Task: estimate the DFT (r2SCAN) result for monoclinic CuInF₅ [C2/c, no. 15].
Answer: CB effective mass me* at 18° from the a* direction 7.2 mₑ, me*[010] 12 mₑ and electron effective mass along a direction 18° from [001] 28 mₑ

Task: estimate the hybrid DFT (HSE06) result for Zn4MnTe4Se [I-4].
Answer: computed Eg (direct) 2.05 eV

Q: What does hybrid DFT (HSE06) give for orthorhombic CuGaTeSe [I2₁2₁2₁, no. 24]?
A: The computed band gap Eg is 1.2 eV.
As measured, CuGaTeSe (I-42d) has a band gap of 1.4 eV (film, optical transmittance and reflectance).

Q: What does r2SCAN+rVV10 give for CH3CoNa3O7P2 [P21/m]?
A: The elastic modulus c11 is 52.1 GPa, the elastic modulus c12 is 35.5 GPa, the elastic modulus c13 is 31.0 GPa, the elastic modulus c22 is 94.1 GPa, the elastic modulus c23 is 35.3 GPa and the elastic modulus c33 is 105 GPa.